First-principles data

Task: estimate the isotropic Eliashberg theory in r2SCAN result for Zr2Se3 (R-3).
Answer: r2SCAN-based critical temperature within the isotropic Migdal–Eliashberg formalism 1.2 K

Q: What does isotropic Eliashberg theory in r2SCAN give for C40 NbSi2 (P6222)?
A: The r2SCAN-based critical temperature within the isotropic Migdal–Eliashberg formalism is 0.2 K.
Experimentally, it has a superconducting temperature of 0.13 K.